DFT results

According to r2SCAN, the (10-12) surface of lanthanum copper zinc phosphide LaCuZnP2 in P3m1 (outermost layer P, subsurface Zn, from the bulk band edges) has a surface ionization energy of 4.10 eV.

At the r2SCAN+rVV10 with HSE06 band edges level, a Ga vacancy in cesium gallium selenide CsGaSe3 in P21/c (remark: further charges may be stable) shows a transition level above valence band (+1/0) of 0.82 eV, a transition level below conduction band (+1/0) of 1.91 eV, a transition level above valence band (0/-1) of 0.85 eV and a transition level below conduction band (0/-1) of 1.88 eV.

Experimentally, CuWO4 (triclinic cuproscheelite, P-1) has a bulk modulus of 139 GPa (high-pressure powder x-ray diffraction). At the r2SCAN level, CuWO4 in P-1 shows a gap slope with pressure of 4.0 meV/GPa, a calculated gap slope with log volume of -0.22 eV, a calculated least direct gap slope with log volume of 0.50 eV, a log moment slope with log volume of 0.03 and a hydrostatic bulk modulus of 56.2 GPa.

According to r2SCAN+U, inverse spinel diiron nickel tetraoxide in Imma has a rms displacement along one axis at 298 K (Ni) of 0.064 Å, a rms displacement along one axis at 298 K (Fe) of 0.064 Å and a rms displacement along one axis at 298 K (O) of 0.071 Å.

At the r2SCAN level, the hafnium ruthenium antimonide Hf2Ru3Sb2 in R3m shows a mean Bader charge (Hf) of 1.62 e, a mean Bader charge (Ru) of -1.02 e and a mean Bader charge (Sb) of -0.09 e.

At the r2SCAN level, the rubidium mercury palladium fluoride Rb2HgPdF6 in Fm-3m shows an energy above hull of 18 meV/atom, a cohesive energy of 3.27 eV/atom, a density of 5.68 g/cm³ and a formation energy with spin-orbit coupling of -2.135 eV/atom.

According to r2SCAN, intermetallic Ti6AuGa5 in Immm has an electrons per atom (filled shells, Ga 4p) of 2.5 and a band centre from the Fermi level (filled shells, Ga 4p) of -3.22 eV.

According to PBEsol, CdZn4O5 in I4/mmm has a lowest optical phonon at the zone centre (negative if imaginary) of 70.94 cm⁻¹.

At the r2SCAN level, intermetallic Fe2Ni5Ir2 in C2/m shows a mean Bader basin volume (Fe) of 10.1 Å³, a mean Bader basin volume (Ni) of 11.0 Å³ and a mean Bader basin volume (Ir) of 16.0 Å³.

At the r2SCAN level, the yttrium scandium oxide YSc4O in Cmcm shows a magnetic moment of 0.00 μB per atom.

At the r2SCAN level, La2Fe2Si2C in C2/m shows a band centre from the Fermi level (filled shells, Si 3p) of -2.67 eV, an electrons per atom (filled shells, C 2p) of 3.2 and a band centre from the Fermi level (filled shells, C 2p) of -3.40 eV.

At the r2SCAN level, intermetallic La2Zn in P4/mmm shows a formation energy of -0.23 eV per atom.

According to r2SCAN+U, MnInO3 (indium manganite) in P-1 has a magnetic moment of 0.00 μB per atom.

At the HSE06 level, substitutional Mg on the La site in LaAlO3 (lanthanum aluminium oxide) in Cmcm (Wyck. 8e, frac. coords [0.33, 0, 0]) shows a transition level above valence band (0/-1) of 0.89 eV and a transition level below conduction band (0/-1) of 5.19 eV.

At the r2SCAN level, Ga3Sn(BO3)4 in R32 shows a mean Bader charge (Ga) of 2.09 e, a mean Bader charge (Sn) of 2.00 e, a mean Bader charge (B) of 2.43 e and a mean Bader charge (O) of -1.50 e.

According to r2SCAN + spin-orbit coupling, p-type carriers in Ga3BN4 in Cm has a Seebeck coefficient at 300 K (doping 1e+18 per cm³) of 498 μV/K, a Seebeck coefficient at 300 K (doping 1e+19 per cm³) of 303 μV/K, a Seebeck coefficient at 300 K (doping 1e+20 per cm³) of 128 μV/K and a Seebeck coefficient at 300 K (doping 1e+21 per cm³) of 57 μV/K.

At the r2SCAN level, intermetallic Zn2GaSn in I-42d shows a reflectance (450 nm) of 72 %, a reflectance (550 nm) of 73 %, a reflectance (633 nm) of 70 % and a reflectance (650 nm) of 68 %.

According to revPBE+D3, MnP-type IrSi in Pnma has a magnetic moment of 0.00 μB per atom.

At the r2SCAN level, AgF2 (argentic fluoride) in I4/mcm shows a bulk over shear modulus of 3.49, a longitudinal sound speed of 3.88 km/s, a transverse sound speed of 1.77 km/s, a mean sound speed of 1.99 km/s, a Debye temperature of 247 K and a minimum lattice thermal conductivity of 0.72 W/(m K).

According to r2SCAN+rVV10, Y2Si3O9 in P63/mcm has a calculated band gap of 5.10 eV.

According to r2SCAN, ordered BeTe0.75Se0.25 in P-4m2 has a largest longitudinal e of 0.31 C/m², a largest longitudinal d of 2.8 pC/N, a largest shear d of 5.0 pC/N, a size of hydrostatic d of 0.0 pC/N, a largest longitudinal g of 38.2 mV m/N and a largest thickness coupling k2 of 1.0 %.

According to r2SCAN+rVV10, C9H12O3S in P21 has a bulk modulus of 13 GPa.

At the r2SCAN level, NiPd2 in I4/mmm shows a bulk modulus of 188 GPa.

At the r2SCAN level, alpha-NaCuPO4 shows an electron effective mass of 27.00 electron masses.

According to r2SCAN, the (100) surface of Pt8Al21 in I41/a (ending in half a plane of Al over Al and Al) has a surface energy of 1.46 J/m².

According to r2SCAN+rVV10, Ba2P2Se6 in P21/c (at 300 K) has a lattice thermal conductivity (a) of 0.92 W/(m K), a lattice thermal conductivity (b) of 0.84 W/(m K) and a lattice thermal conductivity (c) of 1.3 W/(m K).

At the HSE06 level, a native N interstitial in magnesium zirconium nitride MgZrN2 in I41/amd (remark: further charges may be stable) shows a transition level above valence band (0/-1) of 1.16 eV and a transition level below conduction band (0/-1) of 0.44 eV.

According to r2SCAN, Y6P5Te in C2/m has a permittivity at 633 nm (ε1) of 11 and a permittivity at 633 nm (ε2) of 7.0.

At the r2SCAN+rVV10 level, rhombohedral Cr2O3(0001)/rhombohedral BaSnF6(11-20) shows a work of separation of 0.30 J/m², a shortest distance across of 2.20 Å and an interface dipole of 0.33 eV.

According to HSE06 with r2SCAN's spin-orbit shift, a bilayer with BiOBr on top of PtO2 has a calculated lower sheet's gap of 3.43 eV and a calculated upper sheet's gap of 3.08 eV.

According to r2SCAN, InAlN2 in I-42d (remark: without LO-TO splitting) has a highest zone-center phonon of 702 cm⁻¹.

At the r2SCAN+rVV10 level, La6Ir2SeS3 in C2/m shows an electrons per atom (filled shells, Se 4p) of 4.5, a band centre from the Fermi level (filled shells, Se 4p) of -4.14 eV, an electrons per atom (filled shells, S 3p) of 4.6 and a band centre from the Fermi level (filled shells, S 3p) of -4.21 eV.